Computed values

FeMo5Nb6 [Immm] / r2SCAN meta-GGA / E_hull: 36 meV/atom / cohesive energy: 6.03 eV/atom / DOS(EF): 0.58 per eV per atom / bare Sommerfeld coefficient: 16.4 mJ/(mol K²) / ρ_calc: 9.23 g/cm³
CoGa2S4 [I-4] / r2SCAN meta-GGA / isochoric molar heat capacity at 50 K: 35.7 J/(mol K) / isochoric molar heat capacity at 100 K: 82.6 J/(mol K) / isochoric molar heat capacity at 200 K: 135.8 J/(mol K) / isochoric molar heat capacity at 298 K: 154.7 J/(mol K) / isochoric molar heat capacity at 600 K: 169.4 J/(mol K) / isochoric molar heat capacity at 1000 K: 172.9 J/(mol K)
LiPb2SbSe4 [Imma] / r2SCAN+rVV10 / E_hull: 30 meV/atom / cohesive energy: 3.34 eV/atom / DOS(EF): 0.002 per eV per atom / bare Sommerfeld coefficient: 0.032 mJ/(mol K²) / ρ_calc: 6.93 g/cm³ / formation energy E_f calculated with spin–orbit coupling (SOC): -0.613 eV/atom
CrO3V [R-3] / r2SCAN+U / entropy of lattice vibrations at 50 K: 1.5 J/(mol K) / entropy of lattice vibrations at 100 K: 9.5 J/(mol K) / entropy of lattice vibrations at 200 K: 39.5 J/(mol K) / entropy of lattice vibrations at 298 K: 71.0 J/(mol K) / entropy of lattice vibrations at 600 K: 144.0 J/(mol K) / entropy of lattice vibrations at 1000 K: 204.5 J/(mol K)
B3O6Sb [C2] / DFT (PBEsol) / lowest optical phonon frequency at Γ (imaginary shown as negative): 133.9 cm⁻¹ / ⟨ε∞⟩: 3.461 / mean linear thermal expansivity at 300 K: 10.86 10⁻⁶/K / Gruneisen gamma at 300 K: 0.469 / constant-pressure heat capacity at 300 K: 143.2 J/(mol K) / standard entropy at 298.15 K: 143.1 J/(mol K)
Co3Cu2In2Ni [Fmmm] / PBEsol+DMFT / coefficient of the T-linear term in the electronic heat capacity: 124.72 mJ/(mol K²)
BaGa3Ir [Imma] / r2SCAN meta-GGA / E_hull: 0.0 meV/atom / cohesive energy: 4.13 eV/atom / DOS(EF): 0.27 per eV per atom / bare Sommerfeld coefficient: 3.15 mJ/(mol K²) / ρ_calc: 8.06 g/cm³ / formation energy E_f calculated with spin–orbit coupling (SOC): -0.589 eV/atom
Cu4Ga2ScTi [P4/mmm] / PBEsol+DMFT / coefficient of the T-linear term in the electronic heat capacity: 23.432 mJ/(mol K²)
F3Sc [P6322] / r2SCAN, harmonic / high-to-low edge ratio of the lowest-lying vibrational band gap at the r2SCAN level (1 if no gap opens): 1.14 / E_ZPE (r2SCAN): 53.9 meV/atom / vibrational entropy S_vib at 298 K (r2SCAN): 92.0 J/(mol K); vs expt.: F3Sc (Pm-3m): standard entropy 92 J/(mol K) (298 K)
Sb-Te-S glass (28 at.% Te and 19 at.% S, balance Sb) / r2SCAN+rVV10 (remark: a learned potential made the glass) / vibrational entropy at 300 K: 5.54 k_B per atom / phonon zero-point energy: 21.4 meV/atom
Fe [Fm-3m] / PBEsol+DMFT / coefficient of the T-linear term in the electronic heat capacity: 7.308 mJ/(mol K²); vs expt.: Fe (Im-3m): Sommerfeld coefficient 4.89 mJ/(mol K²) (below 10 K, from the heat capacity)
glassy Mg-Zn-Au (27 at.% Zn and 3 at.% Au, balance Mg) / r2SCAN meta-GGA (remark: a learned potential made the glass) / Fermi-level density of states: 0.35 per eV per atom / γ_band: 1.00 ×10⁻⁴ k_B/K per atom
Se4Ti3 [C2/m] / r2SCAN meta-GGA / E_hull: 10 meV/atom / cohesive energy: 4.81 eV/atom / DOS(EF): 0.41 per eV per atom / bare Sommerfeld coefficient: 6.65 mJ/(mol K²) / ρ_calc: 5.41 g/cm³
B2Fe2Tm [I4/mmm] / r2SCAN meta-GGA / E_hull: 39 meV/atom / DOS(EF): 0.30 per eV per atom / bare Sommerfeld coefficient: 3.55 mJ/(mol K²) / ρ_calc: 8.97 g/cm³ / non-4f contribution to the total magnetic moment: 3.26 μB per formula unit
SrS3 [Aea2] / r2SCAN+rVV10 / isochoric molar heat capacity at 50 K: 32.8 J/(mol K) / isochoric molar heat capacity at 100 K: 60.0 J/(mol K) / isochoric molar heat capacity at 200 K: 82.0 J/(mol K) / isochoric molar heat capacity at 298 K: 90.4 J/(mol K) / isochoric molar heat capacity at 600 K: 97.2 J/(mol K) / isochoric molar heat capacity at 1000 K: 98.8 J/(mol K)
ZnVO3 [Pnma] / r2SCAN+U / isochoric molar heat capacity at 50 K: 12.5 J/(mol K) / isochoric molar heat capacity at 100 K: 37.0 J/(mol K) / isochoric molar heat capacity at 200 K: 76.0 J/(mol K) / isochoric molar heat capacity at 298 K: 96.5 J/(mol K) / isochoric molar heat capacity at 600 K: 116.0 J/(mol K) / isochoric molar heat capacity at 1000 K: 121.5 J/(mol K)